Computed values

LiFe2OF5 (Pc, #7); HSE06; computed E_g (direct) 4.39 eV
CaMg2Cl6·12H2O (R-3); HSE06; computed E_g (direct) 6.78 eV; computed E_g^SOC 6.76 eV
Hg3(AsO4)2 (P21/c); HSE06; computed E_g (direct) 2.77 eV
double perovskite Sr2GdRuO6; HSE06; computed E_g (direct) 2.36 eV
CoFePaO6 (P4_2nm, #102); HSE06; computed E_g (direct) 1.78 eV; computed E_g^SOC 1.67 eV
La2AsN (P2/c); HSE06; computed E_g (direct) 0.76 eV; computed E_g^SOC 0.73 eV
FeRhO3 (P6_3/mmc, #194); r2SCAN+U; computed E_g (direct) 0.98 eV
ordered Rb0.5Li0.5Br (Cmcm, #63); GW (G0W0@r2SCAN); computed E_g (direct) 7.33 eV; Z_VBM 0.82; spectral weight of the quasiparticle peak at the CBM 0.87; computed E_g^SOC 7.23 eV; computed direct gap E_g,dir with spin-orbit coupling included 7.23 eV
ordered Hg0.75Zn0.25Te (I-42m, #121); HSE06; computed E_g (direct) 0.48 eV
Mn2PdCl8 (C2/m, #12); HSE06; computed E_g (direct) 1.98 eV
ZrPtGe (F-43m); HSE06; computed E_g (direct) 2.47 eV; computed E_g^SOC 1.43 eV
forsterite (Mg2SiO4) (Pnma), on the r2SCAN structure; r2SCANh; computed E_g (direct) 6.55 eV [experimental value: band gap 8.7 eV (forsterite, 300 K, normal-incidence specular reflectance)]
CdFe2Te4 (P2_1, #4); HSE06; computed E_g (direct) 1.43 eV; computed E_g^SOC 1.35 eV
Tl2Ba(SeO3)2 (R-3m, #166); HSE06; computed E_g (direct) 4.83 eV; computed E_g^SOC 4.47 eV; computed direct gap E_g,dir with spin-orbit coupling included 4.59 eV
NiC2O4 (P21/c); GW (G0W0@r2SCAN); computed E_g (direct) 5.39 eV; computed E_g^SOC 5.34 eV; Z_VBM 0.71; spectral weight of the quasiparticle peak at the CBM 0.78
K5Se3 (I4/m, #87); HSE06; computed E_g (direct) 1.69 eV; computed E_g^SOC 1.55 eV
CaThN2 (I4_1/amd, #141); HSE06; computed E_g (direct) 1.92 eV; computed E_g^SOC 1.55 eV
NaTaBr6 (R-3, #148); HSE06; computed E_g (direct) 2.92 eV; computed E_g^SOC 2.67 eV; computed direct gap E_g,dir with spin-orbit coupling included 2.70 eV
RhSb2 (P21/c); HSE06; computed E_g (direct) 0.27 eV; computed E_g^SOC 0.15 eV; computed direct gap E_g,dir with spin-orbit coupling included 0.28 eV
HfGeCl6 (P-31c, #163); HSE06; computed E_g (direct) 4.32 eV; computed E_g^SOC 4.23 eV; computed direct gap E_g,dir with spin-orbit coupling included 4.25 eV
BiSbS3 (Pnma); HSE06; computed E_g (direct) 1.79 eV; computed E_g^SOC 1.37 eV; computed direct gap E_g,dir with spin-orbit coupling included 1.41 eV
Sr2AcAlO5 (I4/mcm); HSE06; computed E_g (direct) 5.80 eV; computed E_g^SOC 5.74 eV; computed direct gap E_g,dir with spin-orbit coupling included 5.79 eV
PtGeAs (Pbca); r²SCAN; computed E_g (direct) 0.15 eV; computed E_g^SOC 0.15 eV
Tl3TmSb2Se6 (C2/m, #12); r2SCAN+rVV10 (remark: 4f levels left out); computed E_g (direct) 1.00 eV; computed E_g^SOC 0.66 eV; computed direct gap E_g,dir with spin-orbit coupling included 0.85 eV
K2PtU3O12 (R-3m, #166); HSE06; computed E_g (direct) 2.98 eV; computed E_g^SOC 2.77 eV; computed direct gap E_g,dir with spin-orbit coupling included 2.77 eV
AlTaO4 (Pnc2, #30); HSE06; computed E_g (direct) 5.52 eV; computed E_g^SOC 5.20 eV; computed direct gap E_g,dir with spin-orbit coupling included 5.42 eV
ordered Mg0.25Zn0.75O (P3m1, #156); HSE06; computed E_g (direct) 2.94 eV [experimental value: Mg0.25Zn0.75O (alloy, wurtzite, P63mc): band gap 3.8 eV (film, 300 K, optical absorption)]
Pd2PoO4 (I41/a); HSE06; computed E_g (direct) 1.60 eV; computed E_g^SOC 1.26 eV; computed direct gap E_g,dir with spin-orbit coupling included 1.42 eV
maricite NaNiPO4 (Pnma); r2SCAN+U; computed E_g (direct) 3.78 eV
Rb2MgPu3O12 (R-3m, #166); r²SCAN; computed E_g (direct) 1.11 eV; computed E_g^SOC 0.75 eV
Na3PtRh3O8 (R-3m, #166); HSE06; computed E_g (direct) 3.18 eV; computed E_g^SOC 3.20 eV; computed direct gap E_g,dir with spin-orbit coupling included 3.23 eV
hexagonal K3Sb; HSE06; computed E_g (direct) 0.94 eV [experimental value: band gap 1.1 eV (α)]